Simulation summary

crystal; space group; case; functional; remark; result; experiment
baddeleyite-type HfO2; -; (Ba_Hf–Ba_Hf) defect complex; HSE06 hybrid DFT; Ba_Hf–Ba_Hf(-2) has rearranged away from the named sites; "metastable double acceptor level (-1/-2) above E_v 1.47 eV; metastable double acceptor level (-1/-2) below E_c 4.22 eV; metastable triple acceptor level (-2/-3) above E_v 2.36 eV; metastable triple acceptor level (-2/-3) below E_c 3.33 eV"; -
C28H12F4N4O2S2; P-1; at 2 GPa; HSE06+D3(BJ); doubtful; m_e* 1.38 m0; -
FeHoO3 perovskite; -; -; r²SCAN+U; -; "Ho 5d orbital occupancy per atom 1.2; normalized first moment of the occupied Ho 5d projected density of states about the VBM -3.15 eV; Fe 3d orbital occupancy per atom 5.7; normalized first moment of the occupied Fe 3d projected density of states about the VBM -5.44 eV; O 2p orbital occupancy per atom 5.1; normalized first moment of the occupied O 2p projected density of states about the VBM -2.51 eV"; -
In4Ir2Y3; P-6, hexagonal; -; r2SCAN meta-GGA; -; "average partial charge on yttrium by Bader partitioning 1.65 e; average partial charge on iridium by Bader partitioning -1.91 e; average partial charge on indium by Bader partitioning -0.29 e"; -
MnBa2TeO6; P4/mmm, tetragonal; 67% unlike-species pairs, P4/mmm ordering; HSE06 hybrid DFT; -; "N(E) within ~0.4 eV of E_F 0.082 states/eV per atom; electron spin polarization in an energy window around E_F -2.42 %; max. atomic spin moment m_s 4.164 Bohr magnetons"; MnBa2TeO6 (Fm-3m): ordered moment = 4.34 μB (for Mn, 2.1 K, neutron powder diffraction)
LiCN; Pnma, orthorhombic; -; r2SCAN meta-GGA; -; atomic volume 17 A^3/atom; volume = 17.69 Å³/atom (diffraction)
NbTaK2O6; Cm, monoclinic; under uniaxial strain of +2% in the [001] direction; optB88-vdW; -; calculated bandgap energy 2.0 eV; unstrained KTa0.5Nb0.5O3 (alloy): band gap = 3.6 eV
Ga4SnO7; Pmn2_1, orthorhombic; Bi_Sn, 1 in every 4 substituted; r2SCAN meta-GGA; -; "a-axis lattice constant 12.89 Å; lattice constant b 5.324 Å; cell length c 5.072 Å; mean dopant–neighbour distance over the 3 closest atoms 2.352 Å; per-atom volume change ΔV/V_0 -0.379 %"; -
C-type Sc2O3; -; (Mg_Sc–H_i) defect complex; PBE0; -; "binding energy for Mg_Sc[0] + H_i[+1] ⇌ (Mg_Sc-H_i)[+1] (> 0 is attractive) 0.24 eV; binding energy for Mg_Sc[-1] + H_i[+1] ⇌ (Mg_Sc-H_i)[0] (> 0 is attractive) 0.55 eV; binding energy for Mg_Sc[-1] + H_i[-1] ⇌ (Mg_Sc-H_i)[-2] (> 0 is attractive) -0.21 eV"; -
ZrP2O7; Pnnm, orthorhombic; mobile holes (h⁺); HSE06 + SOC; -; "(PF/τ)_max (300 K) 11 ×10¹⁰ W/(m K² s); (PF/τ)_max (600 K) 21 ×10¹⁰ W/(m K² s); (PF/τ)_max (900 K) 27 ×10¹⁰ W/(m K² s)"; -
Pt2RhCr; I4/mmm, tetragonal; -; r2SCAN meta-GGA; -; "density of states at the Fermi energy including spin-orbit interaction 1.06 per eV per atom; binding energy per atom relative to free atoms (SOC included) 5.02 eV/atom"; -
Fr2TlCoF6; Immm; -; r²SCAN+U; -; "magnitude of C_Q(Co) 235 MHz; frequency of the uppermost Co NQR line 50.3 MHz"; -
NiMg2Sc; Cmcm, orthorhombic; -; r2SCAN meta-GGA; -; "imaginary dielectric function ε_2 (interband only) at 0.5 eV 63; imaginary dielectric function ε_2 (interband only) at 0.75 eV 48; imaginary dielectric function ε_2 (interband only) at 1 eV 28; imaginary dielectric function ε_2 (interband only) at 1.25 eV 27; imaginary dielectric function ε_2 (interband only) at 1.5 eV 22; imaginary dielectric function ε_2 (interband only) at 2 eV 18"; -
GaIn2Sr4; R-3m, rhombohedral; -; r2SCAN meta-GGA; -; "ρλ along the worst axis 59.4 ×10⁻¹⁶ Ω m²; degree of transport spin polarisation -96 %"; -
C9H13AgBr2N4S; P-1, triclinic; -; r²SCAN+rVV10; -; energy separation between the two highest valence bands 0.02 eV; -
Al3Ni4La2Si; P-4m2, tetragonal; -; OFR2; -; calculated bandgap energy 0.0 eV; -
C15 V2Ta; -; -; r²SCAN+rVV10; -; ΔE_f -0.1 eV/atom; -
BiSn3; Immm, orthorhombic; -; r²SCAN+rVV10; -; electronic density of states at the Fermi level N(E_F) 0.47 per eV per atom; -
AlTa; Cmcm, orthorhombic; -; PET-OMAD-S (machine-learned potential); -; lowest zone-centre optic mode frequency (negative when imaginary) 81.18 1/cm; -
MnPd4Ag3; I4/mmm; -; r2SCAN meta-GGA; -; "real part ε_1 of the complex permittivity for 633 nm light -3.9; imaginary part of the dielectric constant at a wavelength of 633 nm 20"; -
MnSTe; F-43m, cubic; in the unit cell of ReSTe; r2SCAN meta-GGA; -; "avg. NN distance r_NN 2.397 Å; average Mn-site bond length (3 nearest neighbors) 2.189 Å"; -
Cu3Au-type Ir3V; -; In_Ir, 1 in every 24 substituted; HSE06 hybrid DFT; -; N(E) within ~0.4 eV of E_F 0.385 states/eV per atom; -
GaN; -; (Mg_Ga–Mn_Ga) defect complex; HSE06 hybrid DFT; -; "donor level (+1/0) above E_v 0.85 eV; donor level (+1/0) below E_c 2.34 eV; acceptor level (0/-1) above E_v 1.32 eV; acceptor level (0/-1) below E_c 1.88 eV; double acceptor level (-1/-2) above E_v 2.27 eV; double acceptor level (-1/-2) below E_c 0.93 eV"; -
Na4FeO4; P-1; (112) surface, ending in O (out of NaO) over Na, Na (out of NaO) and NaFe; r²SCAN+U; -; Δz of surface O (positive away from the slab center) -0.21 Å; -